First-principles data

At the r2SCAN+rVV10 level, La2CoInBi in P4/mmm shows a 6p-projected electron count per Bi site in the occupied bands of 3.6 and an occupied Bi 6p band center relative to the Fermi level of -2.20 eV.

According to r2SCAN+rVV10, silicon titanium lanthanum zirconium oxide glass (Si0.51Ti0.25La0.18Zr0.06O1.91) (remark: a learned potential made the glass) has a Cahill-Watson-Pohl minimum thermal conductivity at T = 300 K of 0.97 W/(m·K), a glass-limit thermal conductivity from Cahill's formula for T ≫ Θ_D of 1.1 W/(m·K), a longitudinal sound velocity of 5.32 km/s and a transverse acoustic velocity of 2.90 km/s.

At the PET-OMAD-S+D3(BJ) (machine-learned potential) level, orthorhombic MgGeN2 in Pna21 shows a V/N of 12 A^3/atom.

According to r²SCAN, orthorhombic barium disilicide has a V/N of 29 A^3/atom. When it is measured, the volume is 29.03 Å³/atom (diffraction).

According to r2SCAN + spin-orbit coupling, holes in Ca2Pd(PO4)2 in C2/m (remark: The holes are so heavy that they may hop rather than move in bands, which the calculation assumes) has a Seebeck coefficient S at T = 600 K and doping concentration 1e+18 cm⁻³ of 800 μV K⁻¹, a Seebeck coefficient S at T = 600 K and doping concentration 1e+19 cm⁻³ of 602 μV K⁻¹, a Seebeck coefficient S at T = 600 K and doping concentration 1e+20 cm⁻³ of 403 μV K⁻¹ and a Seebeck coefficient S at T = 600 K and doping concentration 1e+21 cm⁻³ of 199 μV K⁻¹.

At the r2SCAN+rVV10 level, potassium hexachlorotantalate(IV) in I4/mmm, tetragonal shows an E_form of -2.0 eV/atom. In experiments on K2TaCl6 (phase not stated), the formation enthalpy is -1648 kJ/mol (single crystal, 298 K).

According to r²SCAN, Ti2NiAl3 in P4/mmm has a bulk modulus of 135 GPa.

According to r2SCAN+rVV10, C9H9FN2O in P-1, triclinic has a B/G of 2.08, a longitudinal speed of sound of 4.13 km/s, a v_t of 2.24 km/s, an average speed of sound of 2.50 km/s, a Debye temperature of 357 K and a minimal lattice thermal conductivity (k_min) of 1.1 W/(m·K).

At the r2SCAN+rVV10 level, ITO glass (In:Sn = 85:15) (remark: a learned potential made the glass; this method failed its lab check; its conductivities tend to be low) shows a thermal conductivity (Allen-Feldman, 600 K) of 0.911 W/(m·K).

At the r²SCAN level, orthorhombic scandium tungstate shows a b-axis hole mass m_h,b of 5.5 m_0, a c-axis hole effective mass of 5.8 m_0 and a hole eff. mass (a direction) of 11 m_0.

At the r2SCAN+rVV10 level, Au2 Bi4 Ni1 in R-3m, rhombohedral shows a Ni-site V_zz of -1.21 ×10²¹ V/m², an EFG asymmetry parameter η at the Ni site of 0.00, a Ni quadrupolar coupling magnitude of 4.73 MHz and a highest-frequency Ni NQR line of 2.37 MHz.

According to HSE06 + spin-orbit coupling, electrons in AgCuAl2O4 in P-6m2 has a maximum power factor divided by relaxation time at 300 K of 4.4 ×10¹⁰ W/(m K² s), a maximum power factor divided by relaxation time at 600 K of 9.8 ×10¹⁰ W/(m K² s) and a maximum power factor divided by relaxation time at 900 K of 13 ×10¹⁰ W/(m K² s).